| Compound | Space group | System | Functional | Remark | Result | experiment |
|---|---|---|---|---|---|---|
| amorphous La2Si2O7 | - | interstitial C, mean over sites | hybrid DFT (HSE06) | this method missed its lab check; a learned potential made the glass | -2 → -1 charge transition level above the valence band top, atoms fixed in the relaxed structure of charge state -2 2.45 eV; unrelaxed charge transition level, energy below E_CBM, -2 → -1 in the -2 geometry 3.38 eV; -3 → -2 charge transition level above the valence band top, atoms fixed in the relaxed structure of charge state -3 2.07 eV; unrelaxed charge transition level, energy below E_CBM, -3 → -2 in the -3 geometry 3.83 eV; -3 → -4 charge transition level above the valence band top, atoms fixed in the relaxed structure of charge state -3 5.36 eV; unrelaxed charge transition level, energy below E_CBM, -3 → -4 in the -3 geometry 0.54 eV | - |
| SnNa3RbO4 | I41/a, No. 88 | - | DFT (r2SCAN) | - | atomic volume 17 Å3/atom | volume 17.18 Å³/atom (diffraction) |
| Ba2TiTaO6 | Fm-3m | - | DFT (r2SCAN) | doubtful | electronic DOS in a window of about ±0.4 eV centered on the Fermi energy 0.233 states/eV per atom | - |
| argyrodite Li6PO5Br | - | in the Li6PO5Cl lattice | DFT (PBEsol) | - | lowest Γ-point phonon frequency excluding acoustic modes (imaginary reported as negative) 84.76 cm^-1; average high-frequency dielectric constant 2.939; static refractive index n(0) averaged over directions 1.714; signed birefringence (nε − nω) 0.000 | - |
| fluorite CaF2 | - | vanadium atom occupying a calcium lattice site | hybrid DFT (HSE06) | - | zero-phonon line (ZPL) for hole capture at q = 0 5.46 eV; Franck–Condon shift for hole capture at charge 0 2.12 eV; average phonon energy for hole capture in charge state 0 45 meV; Huang–Rhys factor S (lower bound, hole capture, q = 0) 47.4; classical activation energy for non-radiative capture of a hole by the defect with charge 0 1.32 eV; emission peak energy for radiative hole capture in charge state 0 3.34 eV | - |
| C42H18F8O4 | P-1, No. 2 | - | r2SCAN+rVV10 | - | theoretical min. direct gap 1.14 eV | - |
| Ba6PTe2I3 | C2/m, No. 12 | - | r2SCAN+rVV10 | - | shortest Ba–P bond length 3.18 Å; shortest Ba–Te bond length 3.41 Å; shortest Ba–I bond length 3.53 Å | - |
| Ca(SCN)2 | C2/c | O on N's site | hybrid DFT (HSE06) | - | E(1+/1-) - E_VBM 2.23 eV; E_CBM - E(1+/1-) 2.37 eV; E(1-/2-) - E_VBM 4.09 eV; E_CBM - E(1-/2-) 0.51 eV | - |
| C7H14N2O4 | P-1, No. 2 | - | r2SCAN+rVV10 | - | electron effective mass me* (13° off the b-axis) 3.1 m_0; effective electron mass at 14° to the [101] direction 6.9 m_0 | - |
| SrPd2Ge | Pmmn | - | DFT (r2SCAN) | - | Im ε_inter at ħω = 0.5 eV 18; Im ε_inter at ħω = 0.75 eV 22; Im ε_inter at ħω = 1 eV 25; Im ε_inter at ħω = 1.25 eV 20; Im ε_inter at ħω = 1.5 eV 16; Im ε_inter at ħω = 2 eV 11 | - |
| chalcopyrite ZnSiAs2 | I-42d | As vacancy, in the growth that favours it most | r2SCAN with HSE06 band edges | - | formation energy with the Fermi level at midgap 2.22 eV | - |
| InMg2AgS4 | I-42m, No. 121 | fluorine atom occupying a sulfur lattice site (F_S) | r2SCAN with HSE06 band edges | further charges may be stable | zero-phonon line (ZPL) for hole capture at q = -1 1.84 eV; Franck–Condon shift for hole capture at charge -1 0.69 eV; average phonon energy for hole capture in charge state -1 21 meV; classical activation energy for non-radiative capture of a hole by the defect with charge -1 0.47 eV; emission peak energy for radiative hole capture in charge state -1 1.14 eV; 300 K emission peak width (FWHM) for capture of a VBM hole by the -1 charge state 0.46 eV | - |
| Im-3m Na(110) on Pnma YCrO3(100) | - | - | r2SCAN+rVV10 | this method failed a lab check: work of separation | work of separation W_sep 1.09 J/m2 | - |
| Cu2Pt9Ti | P4/mmm, No. 123 | neutral platinum monovacancy (V_Pt) (site 4 of 4), 48-site supercell | MS-B86bl | - | electronic DOS in a window of about ±0.4 eV centered on the Fermi energy 0.855 states/eV per atom | - |
| Ni2Zr3Y2 | C2/m, No. 12 | - | DFT (r2SCAN) | - | CIE L* 79; CIELAB a* 0.00; colour coordinate b* 2; chroma (C*ab) 2 | - |
| Ni4ZnO5 | Immm | (001) surface, 21.9 Å film | HSEsol | not the ground state | magnetic moment 0.8 μB per atom | - |
| Cd3HgCl8 | R-3m, No. 166 | - | r2SCAN+rVV10 | - | shortest Cd–Cl bond length 2.64 Å; shortest Hg–Cl bond length 2.68 Å | - |
| hexagonal WC | P-6m2, No. 187 | - | DFT (r2SCAN) | - | atomic volume 10 Å3/atom | volume 10.32 Å³/atom (diffraction) |
| ScYO4 | Cm, No. 8 | +0.5% (001) biaxial strain | DFT (PBEsol) | - | E(ε) − E(0) 0.373 meV/atom; average in-plane normal stress (+ tensile, − compressive) 1.276 GPa | - |
| Ba4SiP | P4/mmm | - | DFT (r2SCAN) | - | atomic volume 40 Å3/atom | - |
| Cd(IO3)F | P212121 | - | DFT (r2SCAN) | - | theoretical direct band gap with SOC 4.37 eV | - |
| Mo3WNb | C2/m, No. 12 | - | DFT (r2SCAN) | - | average Bader volume per Nb atom 14.7 Å^3; average Bader volume per W atom 17.4 Å^3; average Bader volume per Mo atom 16.1 Å^3 | - |
| NbKS2 | P63/mmc, No. 194 | chlorine atom occupying a sulfur lattice site (Cl_S) | r2SCAN with HSE06 band edges | - | zero-phonon line (ZPL) for hole capture at q = 0 0.79 eV; Franck–Condon shift for hole capture at charge 0 0.26 eV; average phonon energy for hole capture in charge state 0 23 meV; Huang–Rhys factor S (lower bound, hole capture, q = 0) 11.3; classical activation energy for non-radiative capture of a hole by the defect with charge 0 0.27 eV; emission peak energy for radiative hole capture in charge state 0 0.53 eV | - |
| pyrochlore-type Zr2La2O7 | - | - | rev-vdW-DF2 | - | G_iso 85.7 GPa; isotropic modulus of elasticity E 219 GPa; orientation-averaged Poisson's ratio 0.276; stiffness matrix element C11 270 GPa; stiffness matrix element C12 109 GPa; stiffness matrix element C13 109 GPa | shear modulus 94.2 GPa (pyrochlore, ceramic, 298 K, fully dense value, ultrasonic pulse-echo), Young's modulus 239 GPa (powder), Poisson's ratio 0.28 |
| PaCe3K3S8 | R-3m, No. 166 | - | r2SCAN+rVV10 | - | hole eff. mass (ab plane) 27 m_0 | - |
| CH4 | I-43m, No. 217 | - | r2SCAN+D3(BJ) | doubtful: two programs disagree under rev-vdW-DF2 | atomic volume 9 Å3/atom | - |
| Pa-3 SrN2O6(110) on I-42d CuGaSe2(110) | - | - | r2SCAN+rVV10 with HSE06 band edges | - | barrier height for holes going from SrN2O6 to CuGaSe2 -4.19 eV; barrier height for electrons going from CuGaSe2 to SrN2O6 0.230 eV | - |
| Zn5Ni2Sc4 | P2/m, No. 10 | - | DFT (r2SCAN) | - | spectral width of the hyperbolic regime 0.00 eV; mean interband ε″ (800–2500 nm) 45 | - |
| MnCa6N5 | P63/mcm, No. 193 | T = 600 K | DFT (r2SCAN) | - | percentage ratio of third-order to harmonic forces under classical thermal sampling 23; percentage share of four-phonon interactions in the scattering of heat-conducting phonons 18; coherence contribution to lattice thermal conductivity in percent 22 | - |
| U3Fe2Si7 | Cmmm | - | DFT (r2SCAN) | - | real part of the dielectric function at 633 nm 7.1; imaginary part of the dielectric function at 633 nm 26 | - |
| (0001)-oriented Gd2(C3H2O6)3·6H2O surface | R32, No. 155 | 3 H termination above 3 H, 3 O and Gd | r2SCAN+rVV10 | - | surface energy per unit area 0.4 J/m2 | - |
| VMgBr6 | R-3, No. 148 | +3% (0001) biaxial strain | DFT (r2SCAN) | - | unit cell dimension a 6.660 Å; lattice parameter c 17.20 Å; density ρ 4.182 g/cm^3; mean nearest-neighbor separation 2.525 Å; minimum distance from Mg to its nearest neighbors 2.695 Å; maximum first-shell Mg–neighbour separation r_max 2.695 Å | - |